First-principles data

Crystal & Space group & System & Functional & Result & expt. \\
\hline
trigonal WTaC & P3m1 & - & DFT (PBEsol) & Debye temperature from elastic constants 463.8 K & - \\
cubic NiCuTlF6 & F-43m & - & r²SCAN+U & density ρ 6.04 g/cm^3; signed distance to the hull of all other phases (positive above) 117 meV/atom; density of states at the Fermi energy 0.40 per eV per atom & - \\
tetragonal ordered Ga0.5Al0.5P & P-4m2 & +0.75% uniaxial strain along [001] & GFN1-xTB (tight binding) & strain-induced change in total energy 0.264 meV/atom; uniaxial stress σ (positive in tension) 0.524 GPa & - \\
2H-SnS2 & P-3m1 & +1% biaxial strain in the (0001) plane & PET-OMat-S+D3(BJ) (machine-learned potential) & lowest ω_opt(Γ) (< 0 if imaginary) 197.6 1/cm & - \\
cubic VAg3Te4 & P-43m & - & r²SCAN+rVV10 & density ρ 5.83 g/cm^3; signed distance to the hull of all other phases (positive above) 105 meV/atom; E_coh 3.20 eV atom⁻¹ & - \\
tetragonal PdLaCaH5 & I4mm & - & r2SCAN meta-GGA & magnetic moment 0.00 Bohr magnetons per atom & - \\
beta-AlLi & Fd-3m & +3% uniaxial strain along [111], other dimensions held & PW91 & density of states within about 0.2 eV of the Fermi energy 0.175 states/eV per atom; avg. Fermi velocity vF 5.744 10⁵ m/s; free-carrier plasma energy averaged over all directions 3.027 eV; c-axis Drude plasma frequency 3.497 eV; ρ0λ averaged over transport directions 35.80 10⁻¹⁶ Ω m²; ρ0λ within the basal plane 44.62 10⁻¹⁶ Ω m² & - \\
cubic CuAgRhRu & F-43m & - & DFT-LDA & density of states within about 0.2 eV of the Fermi energy 1.631 states/eV per atom; avg. Fermi velocity vF 2.200 10⁵ m/s; largest single-site spin moment (m_max) 0.000 μB & - \\
Ta2O5 & Cmmm & (010) surface, 13.1 Å film & PBE0@PBE & calculated smallest direct gap 4.434 eV & bulk Ta2O5 (Amm2): band gap = 4.0 eV (powder, diffuse reflectance) \\
trigonal CdMgBaAs2 & P3m1 & - & r2SCAN meta-GGA & magnetic moment 0.00 Bohr magnetons per atom & - \\
rhombohedral ReLi2O3 & R-3c & - & r2SCAN meta-GGA & maximum on-site magnetic moment 1.27 μB; saturation magnetisation μ_0M_s 0.00 T; min(E_non-FM) − EFM -302 meV per magnetic atom & - \\
orthorhombic MnBrF & Pmmn & - & r²SCAN+rVV10 & exfoliation energy 13.4 meV Å⁻² & - \\
tetragonal SrSiH8 & I-4m2 & - & DFT (PBE) & E_f -0.14 eV atom⁻¹ & - \\
CsCl-type AlRu & - & - & DFT (PBEsol) & a 2.976 Å; density ρ 8.068 g/cm^3; mean NN distance 2.577 Å; average bond length from Ru to its 8 closest atoms 2.577 Å & a = 2.992 Å (quoted from Fleischer et al.), density = 7.87 g/cm³ (CsCl type (B2), theoretical density) \\
Ta2VTiC2 & P3m1 & - & MACE-MPA-0 (machine-learned potential) & lowest ω_opt(Γ) (< 0 if imaginary) 67.16 1/cm & - \\
tetragonal SnSrLi2S4 & I-42m & - & r²SCAN+rVV10 & magnetic moment 0.00 Bohr magnetons per atom & - \\
cotunnite (PbCl2) & - & (100) surface, 15.1 Å film & HSE06@PBE & surface electron affinity 2.61 eV & - \\
C2H5OCl & P21 & - & r²SCAN+D4 & calculated Eg^dir 3.39 eV & - \\
cubic InRu2Pa & Fm-3m & - & r2SCAN meta-GGA & density ρ 12.37 g/cm^3; E_coh 5.77 eV atom⁻¹; density of states at the Fermi energy 0.33 per eV per atom & - \\
Zn3CdTe4 & P-43m & - & PET-OMAD-S (machine-learned potential) & volume 29.5 Å³/atom & - \\
hexagonal Ir4Rh5B & P-6m2 & - & r2SCAN meta-GGA & density ρ 16.20 g/cm^3; signed distance to the hull of all other phases (positive above) 60 meV/atom; E_coh 6.24 eV atom⁻¹; density of states at the Fermi energy 1.01 per eV per atom & - \\
CSi7 & P-4m2 & - & DFT (PBE) & density of states within about 0.2 eV of the Fermi energy 0.029 states/eV per atom & - \\
Sr2PbO3 & Immm & - & DFT (PBEsol) & E_f -2.05 eV atom⁻¹ & - \\
rhombohedral GeSe & - & - & DFT (PBEsol) & GH 34.93 GPa; VRH Young's modulus 84.73 GPa; elastic modulus C11 118.1 GPa; elastic modulus C12 24.96 GPa; elastic modulus C13 30.35 GPa & - \\
antifluorite Na2S & Fm-3m & at 8 GPa & GLLB-SC & calculated smallest direct gap 6.419 eV & - \\
cubic IrBa3Br3 & Pm-3m & - & r²SCAN+rVV10 & density ρ 5.37 g/cm^3; signed distance to the hull of all other phases (positive above) 99 meV/atom; E_coh 4.31 eV atom⁻¹ & - \\
orthorhombic InNaK2P2 & Ibam & - & r2SCAN meta-GGA & high-frequency dielectric constant ε∞ 5.86; lowest optical phonon frequency at Γ 74 1/cm; top of the phonon spectrum at Γ with the LO–TO correction applied 288 1/cm & - \\
orthorhombic SnThSrTe4 & I212121 & - & r²SCAN+rVV10 & calculated bandgap energy 1.54 eV & - \\
monoclinic AgO & P21/c & - & r2SCAN meta-GGA & volume 13.5 Å³/atom & volume = 13.33 Å³/atom (diffraction) \\
Na2PdSe2 & Cmc21 & - & r2SCAN meta-GGA & pressure coefficient of the mean refractive index 20.73 10⁻³ per GPa; largest stress-optical coefficient 69.23 per TPa; maximum M2 (longitudinal acoustic mode) 84.39 10⁻¹⁵ s³/kg; maximum Brillouin figure of merit n⁷p²/(ρv) 2254.1 10⁻⁹ m² s/kg & - \\
tetragonal TiSiC2 & P-4m2 & - & PET-MAD-S 1.6 (machine-learned potential) & lowest ω_opt(Γ) (< 0 if imaginary) 293.2 1/cm & - \\
cubic ordered Cs0.25K0.75Br & Pm-3m & - & PET-OMAD-S (machine-learned potential) & volume 38.8 Å³/atom & - \\